DFT results

We ran HSE06 on ScZrW4 (F-43m, cubic) and found that its K_0 is 214 GPa. We ran r²SCAN on Sm2MnGa6 (Fm-3m, cubic) and found that its K_0 is 80 GPa. We ran r²SCAN on YMgGe (Pnma) and found that its K_0 is 71 GPa. We ran r²SCAN on Mn2Pd3Al (P2/m, monoclinic) and found that its K_0 is 146 GPa. When Rh5InGa4 (P4/mmm) is calculated with r²SCAN, the K_0 is 198 GPa. When Ti5CoPd4 (Pmm2, orthorhombic) is calculated with r²SCAN, the K_0 is 158 GPa. We ran r²SCAN on Co5ZnGa4 (P4/mmm, tetragonal) and found that its K_0 is 159 GPa. When Y4BiSb2Se (P2/m) is calculated with r2SCAN+rVV10, the K_0 is 68 GPa. When MnRu5Ga4 (P4/mmm, tetragonal) (lattice fixed to that of MnCo5Ga4) is calculated with MACE-MPA-0 (machine-learned potential), the K_0 is 399 GPa. When CaAgCl4 (I4/mcm) is calculated with SevenNet-l3i5 (machine-learned potential), the K_0 is 35 GPa. We ran PET-MAD-S 1.6 (machine-learned potential) on Nb3Ta7 (C2/m, monoclinic) and found that its K_0 is 126 GPa. When CaSc2BC3 (Cmcm) is calculated with r²SCAN, the K_0 is 119 GPa. When Ag7In(P2O7)4 (C2, monoclinic) is calculated with r²SCAN, the K_0 is 94 GPa. We ran r²SCAN on Cr5P4 (I4/m) and found that its K_0 is 65 GPa. When CuAsO4 (C2/m, monoclinic) is calculated with r2SCAN+rVV10, the K_0 is 83 GPa. When YIrSi (Pnma, orthorhombic) is calculated with r²SCAN, the K_0 is 152 GPa. We ran PBEsol on Be3Zn3SeTe5 (P3m1, trigonal) and found that its K_0 is 57 GPa. When ZrAl2Si (I-4m2) is calculated with r²SCAN, the K_0 is 117 GPa. When Hf3C2Sb (P63/mmc, hexagonal) is calculated with r²SCAN, the K_0 is 175 GPa. When ScTiSbO6 (P-31c, trigonal) is calculated with r²SCAN, the K_0 is 180 GPa. When zirconium disulfide (ZrS2) (R-3m, rhombohedral) is calculated with r2SCAN+D3(BJ), the K_0 is 37 GPa. When ZrS2 (P-3m1) is measured, the bulk modulus is 32.7 GPa (powder, synchrotron XRD without pressure medium). When YCo4Al (P-6m2, hexagonal) is calculated with r²SCAN, the K_0 is 135 GPa. When C8H4KNO2 (P21/c) is calculated with r2SCAN+rVV10, the K_0 is 15 GPa. When C10H8Ag3ClN2O4S2 (C2/c, monoclinic) is calculated with r2SCAN+rVV10, the K_0 is 22 GPa.